Simulation summary

crystal	symmetry	functional	remark	atomic volume [Å³ per atom]	measured
SrCuZn2F8	Cmmm	r²SCAN	-	13.4	-
CuFSrTe	P4/nmm, No. 129	GGA-PBEsol	-	20.0	-
CsGaP	Immm	r²SCAN	-	33.1	-
Pb2SeSn2Te3	C2/m, No. 12	GGA-PBEsol	-	30.9	-
Nb3Te5	P1, No. 1	PET-MAD-S 1.6+D3(BJ) (machine-learned potential)	-	25.3	-
Ag3Au3NbS8Ta	C222, No. 21	GGA-PBEsol	-	25.6	-
magnesium metavanadate	C2/m, No. 12	MACE-MPA-0 (machine-learned potential)	doubtful: a label or description may not fit the structure that was computed	14.3	volume = 11.28 Å³/atom (diffraction)
HgS5Zn4	I-4, No. 82	Stillinger-Weber (force field)	-	20.8	-